Calculated properties

Q: What does HSE06 give for SrLaAlO4 (space group Cmcm)?
A: The calculated least direct gap is 4.60 eV.

Task: estimate the PBE result for Be4OF6 (space group F-43m, #216).
Answer: calculated least direct gap 8.39 eV

Task: estimate the HSEsol result for RbLaHf2O6 (space group Amm2, #38).
Answer: calculated least direct gap 5.19 eV and density 8.19 g/cm³

Task: estimate the HSE06 result for Zn2GeSiAs4 (space group P222_1, #17).
Answer: calculated least direct gap 1.52 eV

Q: What does HSE06 give for ilmenite-type CuVO3 (space group R-3, #148)?
A: The calculated least direct gap is 1.48 eV.

Q: What does r²SCAN give for hieratite (potassium silicofluoride)?
A: The calculated least direct gap is 8.60 eV.
Experiment gives it an optical gap of 9.6 eV (powder, 7.3 K, exciton peak in synchrotron VUV luminescence excitation spectrum).

Task: estimate the HSE06 result for tetragonal lanthanum oxide fluoride.
Answer: calculated least direct gap 6.65 eV and density 5.99 g/cm³
Experimentally, LaOF (CaF2 type, Fm-3m) has a density of 6 g/cm³ (X-ray density from lattice constants, X-ray diffraction).

Task: estimate the r²SCAN result for Na6Sn2S7 (space group C2/c, #15).
Answer: calculated least direct gap 2.65 eV

Task: estimate the HSE06 result for KLi2As (space group Pmmn, #59).
Answer: calculated least direct gap 1.37 eV, density 2.28 g/cm³ and energy above competing phases -13 meV/atom

Task: estimate the HSE06 result for Cu2HfI6 (space group C2).
Answer: calculated least direct gap 2.21 eV

Q: What does r²SCAN give for LaBiUO6 (space group P3m1, #156)?
A: The calculated least direct gap is 1.91 eV.

Q: What does r²SCAN give for Na2CdS2 (space group Iba2)?
A: The calculated least direct gap is 2.35 eV.

Q: What does r²SCAN give for TiMnRuSb (space group F-43m, #216)?
A: The calculated least direct gap is 0.85 eV.

Task: estimate the HSE06 result for 1T-LiTiSe2.
Answer: calculated least direct gap 1.60 eV

Q: What does HSE06 give for CsAuSe3 (space group C2/c, #15)?
A: The calculated least direct gap is 2.05 eV.

Task: estimate the HSE06 result for NaYCl4 (space group P2/c, #13).
Answer: calculated least direct gap 6.13 eV